Within GGA-PBEsol, LaPdSiZn2 [No. 44] is found to have a bulk modulus B0 of 103 GPa.

Within MACE-MPA-0 (machine-learned potential), Ti2MnFePd2Al2 [P-4m2] is found to have a bulk modulus B0 of 134 GPa.

Ba2LaVO6 [Fm-3m] was studied in r²SCAN, where its bulk modulus B0 equals 138 GPa.

AcBaFe2O5 [No. 123] was studied in r²SCAN, where its bulk modulus B0 equals 139 GPa.

Br8Fe2Tl [No. 12] was studied in r2SCAN+U+rVV10, where its bulk modulus B0 equals 11 GPa.

Ta2VRu [Fm-3m] was studied in r²SCAN, where its bulk modulus B0 equals 232 GPa.

When CaH2O2 (P-3m1) is measured, the bulk modulus is 31.6 GPa (single crystal, Brillouin scattering). Within r2SCAN+D4, CaH2O2 [No. 164] is found to have a bulk modulus B0 of 41 GPa.

Cl2O6Pb3Se2 [No. 15] was studied in r²SCAN, where its bulk modulus B0 equals 31 GPa.